Compound, Space group, Case, Theory, Remark, Result, experimental value
millerite (NiS), R3m, -, PBEsol, -, volume per atom 13 Å3/atom, volume 14.02 Å³/atom (diffraction)
I41/amd TbAsO4(100) on R-3m KPrS2(0001), -, -, r²SCAN+rVV10 with HSE06 band edges, 4f levels left out, valence-band offset (TbAsO4 minus KPrS2) -5.33 eV; conduction-band offset (TbAsO4 minus KPrS2) -2.40 eV, -
RbBO2, "R-3c, No. 167", -, PBE+D3, -, cell parameter a 13.238 Å; c 7.716 Å, "a = 13.157, c = 7.743 Å (293 K, diffraction)"
Sr2NiAuSn4, "Amm2, No. 38", -, r²SCAN, -, Sr 4d partial density of states at the Fermi level per eV per Sr atom 0.30; Ni 3d partial density of states at the Fermi level per eV per Ni atom 0.47; Au 5d partial density of states at the Fermi level per eV per Au atom 0.11; Sn 5s partial density of states at the Fermi level per eV per Sn atom 0.056; Sn 5p partial density of states at the Fermi level per eV per Sn atom 0.34, -
Th2Ge3Sb, "Cmmm, No. 65", -, r²SCAN, -, density ρ 9.06 g cm⁻³; formation energy ΔEcp relative to the most competing phases 8 meV/atom; cohesion energy 5.07 eV atom⁻¹; Fermi-level density of states 0.36 per eV per atom, -
C9H4MnN2O4, P21/c, -, r²SCAN+rVV10 shifted to the HSE06 gap, -, refractive index n (λ → ∞) 1.84; electronic dielectric constant 3.38; index of refraction at 589 nm 1.89; optical anisotropy Δn in the long-wavelength limit 0.333; Δn(589 nm) 0.381; Abbe coefficient 23, -
Pb5Zr2Ti3O15, "Pmm2, No. 25", "Ti-site vacancy, Wyckoff site 2h, x = 0.5, y = 0.31, z = 0.45, growth conditions giving the lowest defect formation energy", r²SCAN with HSE06 band edges, -, formation energy in the +1 charge state with the Fermi level at the valence band maximum 3.82 eV; formation energy in the 0 charge state with the Fermi level at the valence band maximum 4.27 eV; formation energy in the -1 charge state with the Fermi level at the valence band maximum 5.09 eV; formation energy in the -2 charge state with the Fermi level at the valence band maximum 5.86 eV; formation energy in the -4 charge state with the Fermi level at the valence band maximum 6.82 eV, -
YLuHgO2, "I4mm, No. 107", lattice fixed to that of YLuAgO2, r²SCAN, -, density of states N(E) averaged over approximately EF ± 0.2 eV 0.209 states/eV per atom, -